1. ZnTiN2 [Pna21]: r2SCANh volume per atom 12 Å³/atom
2. alpha-cristobalite silica: SCAN volume per atom 14 Å³/atom; vs experiment: volume = 14.35 Å³/atom (diffraction)
3. double perovskite Cs2NaFeCl6 [Fm-3m]: rev-vdW-DF2 volume per atom 27 Å³/atom; vs experiment: volume = 27.64 Å³/atom (300 K, diffraction)
4. Ti6Al3CN2 [Cm]: HSE06 volume per atom 13 Å³/atom
5. HfCrSi [Pnma]: r²SCAN volume per atom 16 Å³/atom
6. Pt3SSe5 [P31m]: rev-vdW-DF2 volume per atom 20 Å³/atom
7. C3H14N2O11S2U [P2/c]: r2SCAN+rVV10 volume per atom 9 Å³/atom; vs experiment: volume = 9.48 Å³/atom (150 K, diffraction)
8. KNi8Be4P3 [P4/mmm]: r²SCAN volume per atom 12 Å³/atom
9. CsRb2As [Fm-3m]: MS2 volume per atom 39 Å³/atom
10. Nb2CoCu [I4/mmm], -1.5% uniaxial strain along [110]: r2SCAN+rVV10 volume per atom 14 Å³/atom
11. LaNi2GeP [P4/nmm]: r²SCAN volume per atom 16 Å³/atom
12. CaPtWO6 [P312]: PBEsol volume per atom 13 Å³/atom
13. Fr2KAt3 [P-3m1]: r2SCAN+rVV10 volume per atom 57 Å³/atom
14. HgCd2Se3 [Cc]: r2SCAN+rVV10 volume per atom 29 Å³/atom
15. BeCd2ZnS4 [R3m], +2.4% uniaxial strain along [11-20]: PBEsol volume per atom 21 Å³/atom
16. Li3Y3PaS8 [R-3m]: r²SCAN volume per atom 22 Å³/atom